Calculated properties

According to HISS, quaternary Heusler CrFeCoGe has a mean density of states in a window of roughly ±0.2 eV centred on E$_F$ of 0.404 states/eV per atom, a spin polarization P close to the Fermi level of 55.30 % and a maximum spin magnetic moment on a single atom of 3.561 Bohr magnetons.

According to r²SCAN+SOC, a neutral Y-on-In antisite in YPdAuIn (F-43m) (32-atom cell) has a mean density of states in a window of roughly ±0.4 eV centred on E$_F$ of 0.447 states/eV per atom.

In the lab, Cs3ZnI5 (Pnma) shows an optical gap of 4.33 eV (zero-dimensional halide with isolated ZnI4 tetrahedra, diffuse reflectance). At the HSE06 level, Cs$_3$ZnI$_5$ (Pnma, orthorhombic) shows a computed bandgap of 4.27 eV.

According to r²SCAN with HSE06 band edges, thallium incorporated on the lead sublattice in PbUO$_2$(SeO$_3$)$_2$ (Pmc2$_1$, orthorhombic) (Wyckoff 2b, (x, y, z) = (0.5, 0.44, 0.2)) (remark: further charges may be stable) has a zero-phonon line energy E$_{ZPL}$ for capture of an electron by the defect with charge 0 of 2.23 eV, a lattice reorganization energy λ (e⁻ capture, initial q = 0) of 0.96 eV, an average phonon energy for electron capture in charge state 0 of 46 meV, a classical electron capture barrier for charge state 0 of 0.42 eV, a PL band maximum ħω_max for radiative capture of a CBM electron in charge state 0 of 1.27 eV and a photoluminescence linewidth at 300 K for recombination of a conduction-band electron with the defect in charge state 0 of 0.59 eV.